[r²SCAN+rVV10] Rb2PdBr2Cl2 (Cmmm, #65): volume per atom = 33.2 Å³ per atom
[r²SCAN+rVV10] Cu(SCN)2 (P-1): volume per atom = 16.6 Å³ per atom; vs experimental value: volume = 17.25 Å³/atom (300 K, diffraction)
[PET-OMat-S (machine-learned potential)] Nb2TaW6 (C2/m): volume per atom = 16.8 Å³ per atom
[PBEsol+D3(BJ)] PSI (P3m1, #156): volume per atom = 22.4 Å³ per atom
[DFT (r2SCAN)] α-cristobalite germanium dioxide (P4_12_12, #92), -2% uniaxial deformation along [100]: volume per atom = 14.5 Å³ per atom; vs experimental value: unstrained GeO2 (P42/mnm): volume = 9.26 Å³/atom (diffraction)
[hybrid DFT (HSE06)] Sc4RuAg3 (P4/mmm, #123): volume per atom = 19.1 Å³ per atom
[PET-OMAD-S (machine-learned potential)] Ga2AlBN4 (P-42m, #111): volume per atom = 9.6 Å³ per atom
[DFT (r2SCAN)] Cu3SiO3 (Pmma, #51): volume per atom = 11.1 Å³ per atom
[r²SCAN+rVV10] 3R-zirconium dichloride: volume per atom = 21.4 Å³ per atom; vs experimental value: volume = 21.33 Å³/atom (diffraction)
[DFT (r2SCAN)] NbVO5 (P4/nmm, #129): volume per atom = 13.4 Å³ per atom
[DFT (r2SCAN)] Sc2InN (Cmcm, #63): volume per atom = 16.9 Å³ per atom
[DFT (r2SCAN)] Rb2Ag2TiSe4 (C222): volume per atom = 29.2 Å³ per atom
[DFT (r2SCAN)] ordered Hf0.5Zr1.5Rh (P4mm, #99): volume per atom = 19.1 Å³ per atom
[PBEsol+U+D4] LuAlO3 (LuAP) (R-3c, #167): volume per atom = 9.7 Å³ per atom
[DFT (r2SCAN)] LiMoOsAl (F-43m, #216), -1.2% (001) biaxial strain: volume per atom = 13.6 Å³ per atom
[r²SCAN+rVV10] POCl2F (P21/c): volume per atom = 20.6 Å³ per atom